DFT results

At the r2SCAN level, Zn4TeSe3 (space group No. 160) (remark: signs depend on the cell's orientation) shows a second-harmonic coefficient (d33) of 35.6 pm/V, a second-harmonic coefficient (d22) of 22.9 pm/V and a second-harmonic coefficient (d31) of -14.8 pm/V.
According to r²SCAN shifted to the HSE06 gap, CsBaCrH6 (space group No. 156) has a refractive index at long wavelengths of 1.85, an electronic permittivity of 3.43, a refractive index at 589 nm of 1.90, a birefringence at long wavelengths of 0.066, a birefringence at 589 nm of 0.074 and a Abbe number of 24.
According to vdW-DF3-opt1, the (110) facet of TlInF3 (space group No. 12) (12.5 Å slab) (remark: doubtful: it includes the strain energy of another functional's geometry) has a surface energy of 0.32 J/m².
At the r²SCAN+rVV10 with HSE06 band edges level, an Au (111) contact to LaCuO2 (01-12) (remark: this method failed a lab check: a barrier's change between two metals on one substrate) shows an electron barrier of 2.09 eV and a hole barrier of 1.73 eV.
According to r2SCAN, the (021) facet of Ag13Zn2 (space group No. 2) (remark: perhaps lowered by a distortion) has a surface energy of 0.93 J/m².
At the r2SCAN level, Na7Y2(P3O10)(P2O7)2 (space group No. 13) shows a field gradient Vzz (Y) of -4.92 ×10²¹ V/m² and a field gradient's asymmetry (Y) of 0.88.
According to r2SCAN, Sc3Mg3PdPt2 (space group No. 189) has an energy of formation of -0.83 eV per atom.
According to r2SCAN, SrCu2Zn5 (space group No. 71) has an electrons per atom (filled shells, Cu 3d) of 9.8, a band centre from the Fermi level (filled shells, Cu 3d) of -3.30 eV, an electrons per atom (filled shells, Zn 3d) of 10 and a band centre from the Fermi level (filled shells, Zn 3d) of -7.38 eV.
As measured, MgTe (F-43m) has a band gap of 3.6 eV. At the B3LYP level, MgTe (space group No. 160) shows a calculated smallest direct gap of 3.715 eV.
According to r²SCAN+rVV10 with HSE06 band edges, N on Te's site in stannite Cu2ZnSiTe4 (space group I-42m) (in the growth that favours it most) has a formation energy with Fermi level in mid gap of 3.08 eV.
At the r2SCAN level, LaNi2P2 (space group No. 139) shows a unscreened plasma energy of free electrons of 4.44 eV, a least unscreened plasma energy over polarisations of 4.31 eV, a lowest plasmon of 16.41 eV, a sunlight absorbed by an opaque piece of 43 %, a daylight through a 10 nm film of 40 % and a width of hyperbolic range of 0.00 eV.
At the r²SCAN+rVV10 shifted to the HSE06 gap level, CsHg2AlS4 (space group No. 23) shows a refractive index at 589 nm (along a) of 2.47, a refractive index at 589 nm (along b) of 2.29 and a refractive index at 589 nm (along c) of 2.11.